With HSE06+D3, we obtain for Rb<sub>5</sub>AsSe<sub>4</sub> (P2<sub>1</sub>) a calculated minimum direct energy gap of 2.57 eV and a mass per unit volume of 3.79 g/cc.

Calculations on zinc silicate (I-42d) with DFT-HSE06 yield a calculated minimum direct energy gap of 4.81 eV. When Zn2SiO4 (willemite, R-3) is measured, the band gap is 5.4 eV.

With DFT-HSE06, we obtain for Ba<sub>4</sub>AlVO<sub>8</sub> (Pc) a calculated minimum direct energy gap of 4.09 eV and a calculated SOC-corrected band gap of 4.08 eV.

With DFT-HSE06, we obtain for Li<sub>2</sub>HfTaIrPtGa<sub>2</sub> (R3m) a calculated minimum direct energy gap of 2.10 eV, a calculated SOC-corrected band gap of 1.77 eV, a mass per unit volume of 12.62 g/cc and an energy above the convex hull of competing phases of 13 meV/atom.

Calculations on Ag<sub>2</sub>SbTe<sub>2</sub> (P-1) with DFT-HSE06 yield a calculated minimum direct energy gap of 0.48 eV, a calculated SOC-corrected band gap of 0.25 eV and a calculated direct gap E<sub>g</sub>,dir with spin-orbit coupling included of 0.40 eV.

With DFT-HSE06, we obtain for ZrRhAs (F-43m) a calculated minimum direct energy gap of 1.99 eV.

With DFT-HSE06, we obtain for TlPt3O4 (Fm-3m) a calculated minimum direct energy gap of 2.39 eV, a calculated SOC-corrected band gap of 1.40 eV and a calculated direct gap E<sub>g</sub>,dir with spin-orbit coupling included of 1.40 eV.

With DFT-HSE06, we obtain for AgHg<sub>2</sub>RhF<sub>8</sub> (P2/m) a calculated minimum direct energy gap of 2.20 eV, a calculated SOC-corrected band gap of 2.05 eV and a calculated direct gap E<sub>g</sub>,dir with spin-orbit coupling included of 2.12 eV.

Calculations on LiY<sub>2</sub>PtO<sub>6</sub> (P2<sub>1</sub>/c) with DFT-HSE06 yield a calculated minimum direct energy gap of 1.12 eV.

Calculations on AgGe<sub>2</sub>Te<sub>3</sub> (P-1) with DFT-HSE06 yield a calculated minimum direct energy gap of 1.10 eV and a calculated SOC-corrected band gap of 0.50 eV.

Calculations on Cd<sub>4</sub>MnS<sub>5</sub> (R3m) with r²SCAN+rVV10 yield a calculated minimum direct energy gap of 1.55 eV.

With r²SCAN+U, we obtain for Cr2Te4O11 (P21/c) a calculated minimum direct energy gap of 2.67 eV and a calculated SOC-corrected band gap of 2.60 eV.

Calculations on palladium dioxide (R-3m) with r²SCAN+rVV10 yield a calculated minimum direct energy gap of 1.74 eV.

With DFT-r2SCAN, we obtain for Be<sub>2</sub>Ga<sub>2</sub>V<sub>6</sub>O<sub>20</sub>·H<sub>2</sub>O (P1) a calculated minimum direct energy gap of 2.53 eV.

Calculations on AgRhF<sub>7</sub> (Pnma) with DFT-HSE06 yield a calculated minimum direct energy gap of 1.95 eV.

Calculations on CuVO<sub>4</sub> (Imma) (spin-restricted) with r²SCAN+U yield a calculated minimum direct energy gap of 0.87 eV.

With DFT-HSE06, we obtain for Ba<sub>2</sub>YInSe<sub>5</sub> (Cmc2<sub>1</sub>) a calculated minimum direct energy gap of 2.11 eV. As measured, it has a band gap of 2.31 eV (powder, diffuse reflectance).

Calculations on La5PdSe8 (I-4) with DFT-HSE06 yield a calculated minimum direct energy gap of 1.68 eV.

With DFT-HSE06, we obtain for yttrium(III) telluride (Fddd) a calculated minimum direct energy gap of 1.22 eV and a calculated SOC-corrected band gap of 0.89 eV.

With r²SCAN+rVV10, we obtain for InGeAsS (P63mc) a calculated minimum direct energy gap of 0.99 eV.

With r²SCAN+rVV10, we obtain for C<sub>6</sub>H<sub>8</sub>N<sub>2</sub>O<sub>6</sub> (C2/c) a calculated minimum direct energy gap of 3.40 eV.

With DFT-HSE06, we obtain for Li<sub>4</sub>AlOsO<sub>6</sub> (C2) a calculated minimum direct energy gap of 2.90 eV.

Calculations on Li2UNpN4 (I-4m2) with DFT-HSE06 yield a calculated minimum direct energy gap of 2.07 eV.

With r²SCAN+rVV10, we obtain for P<sub>2</sub>Se (Pm) a calculated minimum direct energy gap of 1.32 eV.